Simulation summary

Li3SmBi2 [P-3m1], holes by r²SCAN+SOC (remark: The undoped crystal's own electrons and holes change the coefficient by 10 μV/K or more up to 10²⁰ per cm³ at 300 K, up to 10²⁰ at 600 K and up to 10²⁰ at 900 K, and the second set's often at heavier doping and lower temperature too. Those values, of which some even have their sign reversed, hang on the overlap, and on giving electrons and holes the same relaxation time. r2SCAN can close a real gap. In the DFT code and without spin-orbit coupling, HSE06 gives these bands no gap) → Seebeck coefficient at 600 K (doping 1e+18 per cm³) -22 μV/K, Seebeck coefficient at 600 K (doping 1e+19 per cm³) -21 μV/K, Seebeck coefficient at 600 K (doping 1e+20 per cm³) -10 μV/K, Seebeck coefficient at 600 K (doping 1e+21 per cm³) 31 μV/K
NbNi4Co [F-43m] by DFT-PBEsol (remark: without LO-TO splitting) → highest zone-center phonon 456 cm-1
crystalline Cd/a-ZrO2 by DFT (r2SCAN) (remark: a learned potential made the glass; this method failed its lab check) → effective work function 3.867 eV
monoclinic GaPdTeO6 [C2/c] by hybrid DFT (HSE06) → sizes of the largest moments within atomic spheres (Pd) 0.64 μB
Sc5ZrAs6 [C2/m] by DFT (r2SCAN) → permittivity at 633 nm (ε1) 11, permittivity at 633 nm (ε2) 13
orthorhombic Mg2BaO3 [Immm] by HSE06+BSE → binding energy of the lowest direct exciton 0.505 eV, refractive index at 589 nm with excitons 2.016
triclinic C19H14FN3O3 [P-1] by r²SCAN+rVV10 → electron density of states mass 6.9 m_e, effective density of conduction states at 300 K 4.6e+20 per cm³, distance to the next conduction band 0.01 eV, hole mass 18 m_e, hole density of states mass 8.6 m_e, effective density of valence states at 300 K 6.4e+20 per cm³
tetragonal FeTlFr2O4 [I-4] by DFT (r2SCAN) → mean spins with what they induce (Fe) 4.9 μB
NiCuSb2 [P-3m1], -1% biaxial strain in the (11-20) plane by DFT-PBEsol → volume 18 Å³/atom [measured: unstrained NiCuSb2 (P-3m1): volume 18.26 Å³/atom (diffraction)]
Sc4Hf2TlIn [P4/mmm], 3 + 3 superlattice by DFT (r2SCAN) → density of states within about 0.4 eV of the Fermi level 0.945 states/eV per atom
trigonal KPtP2O8 [P-3] by DFT (r2SCAN) → mean spins with what they induce (Pt) 0.95 μB
KLiS [P4/nmm], at 600 K by DFT (r2SCAN) → frequency below which heat is carried in 100 nm grains (50%) 75 cm-1, frequency below which heat is carried in 100 nm grains (90%) 184 cm-1
TiVGe [I4/mmm] by DFT (r2SCAN) → shear modulus 69.6 GPa, Young's modulus 180 GPa, Poisson ratio 0.29, density 6.30 g/cm³, hydrostatic bulk modulus 144 GPa, universal anisotropy index 4.5
tetragonal AlIn2Sc [P4/mmm] by DFT (r2SCAN) → bulk modulus 73 GPa
rhombohedral GaCdSbS [R3m] by DFT (r2SCAN) → hole mass (harmonic mean over directions) 0.125 m_e
monoclinic TaSrCl7 [P21/m] by r²SCAN+rVV10 → calculated smallest direct gap 2.654 eV
BiCu2O4 [I41/a], (211) surface, ending in BiO over O, from the bulk band edges by DFT (r2SCAN) → surface electron affinity 4.5 eV
pyrite-type GeN2, P = 5 GPa by SevenNet-l3i5 (machine-learned potential) → volume 9 Å³/atom
orthorhombic strontium pyroniobate [Cmcm], n-type conduction by r²SCAN+SOC → Seebeck coefficient at 900 K (doping 1e+18 per cm³) -641 μV/K, Seebeck coefficient at 900 K (doping 1e+19 per cm³) -444 μV/K, Seebeck coefficient at 900 K (doping 1e+20 per cm³) -254 μV/K, Seebeck coefficient at 900 K (doping 1e+21 per cm³) -118 μV/K
CaFe2O4 [R-3m], (10-14) surface by DFT (r2SCAN) → surface energy 1.0 J/m2
monoclinic SnTh3N3 [C2/m] by DFT (r2SCAN) → bulk modulus 107 GPa
monoclinic Al2Ga4O9(100) slab [C2/m] by DFT (r2SCAN) → surface energy 0.6 J/m2
rhombohedral yttrium triiodide(0001) slab [R-3], terminated by 3 I over 2 Y by r²SCAN+rVV10 → surface energy 0.1 J/m2
orthorhombic Al6Ni3Ti [Amm2] by AM05 → density of states within about 0.4 eV of the Fermi level 0.504 states/eV per atom